Computed values

HSE06 hybrid DFT predicts that CsRbCdSiSe4 in I222 has a calculated electronic band gap of 3.3 eV.

HSEsol+SOC predicts that BaCaZn in P4/nmm has a calculated electronic band gap of 0.0 eV.

r²SCAN+U predicts that CdFeSn(PO4)3 in R3c has a calculated electronic band gap of 3.0 eV.

HSE06 hybrid DFT predicts that cubic FeLaO3 (remark: doubtful) has a calculated electronic band gap of 1.2 eV.

HSE06 hybrid DFT gives In3HfF7 in Cm a calculated electronic band gap of 3.1 eV.

DD-r²SCANH+SOC gives KHCl2 in R-3m, No. 166 a calculated electronic band gap of 9.2 eV.

HSE06 hybrid DFT predicts that ordered Ba0.5Sr0.5CaSiO4 in P-3, No. 147 has a calculated electronic band gap of 5.9 eV.

r²SCAN+U gives CuZnW2O8 in P1 a calculated electronic band gap of 2.1 eV.

HSE06 hybrid DFT gives a (0001)-oriented film of Nb2Ta2Hf (about 10 Å thick (on the ordered crystal's own axes), with Ti for the outermost Ta) a calculated electronic band gap of 0.0 eV.

HSE06+D3 gives YbNaS2 in R-3m, No. 166 a calculated electronic band gap of 2.3 eV. In the lab, YbNaS2 (R-3m) shows an optical gap of 2.7 eV (roughly, at an unstated temperature, by optical absorption).

DFT (PBEsol) gives WMgS4 in P2/c, No. 13 a calculated electronic band gap of 0.0 eV.

DFT (PBEsol) predicts that YLaO3 in R-3, No. 148 has a calculated electronic band gap of 3.9 eV.

DFT (PBEsol) predicts that ZnS in P6_3mc, No. 186 (+2.4% uniaxial strain along [11-20]) has a calculated electronic band gap of 2.0 eV. In experiments on unstrained ZnS (zincblende, F-43m), the band gap is 3.54 eV (300 K, direct).

HSE06@PBE predicts that ordered Ga0.5Al1.5BN3 in P3m1, No. 156 (at 10 GPa) has a calculated electronic band gap of 5.1 eV.

HSE06 hybrid DFT gives Ti5VNiPd in Pmm2 (+4.5% biaxial strain in the (100) plane) a calculated electronic band gap of 0.0 eV.

HSE06 hybrid DFT predicts that Ni3O4 in Fd-3m, No. 227 has a calculated electronic band gap of 0.0 eV.

HSE06 hybrid DFT gives Ba2TeS in Pmmn a calculated electronic band gap of 2.3 eV.

HSE06 hybrid DFT gives L10 RhV (at 3 GPa) a calculated electronic band gap of 0.0 eV.

HSE06 hybrid DFT predicts that Ga6N3P2As in Pm, No. 6 (remark: doubtful) has a calculated electronic band gap of 0.4 eV.

r²SCAN+U gives WLaBa2O6 in C2/m, No. 12 a calculated electronic band gap of 1.2 eV.

DD-r²SCANH with spin-orbit coupling predicts that RbH3Se2O6 in P2_12_12_1, No. 19 (on the r2SCAN structure) has a calculated electronic band gap of 7.6 eV. In the lab, RbH3Se2O6 (P212121) shows an optical gap of 4.84 eV (single crystal, 293 K, optical absorption edge).

r²SCAN+rVV10 gives C13H10INO4 in P-1, No. 2 a calculated electronic band gap of 2.4 eV.

r2SCAN meta-GGA predicts that Ru5Ge in P2/m, No. 10 has a calculated electronic band gap of 0.0 eV.

r²SCAN+rVV10 predicts that LaTeCl in P4/nmm has a calculated electronic band gap of 0.9 eV.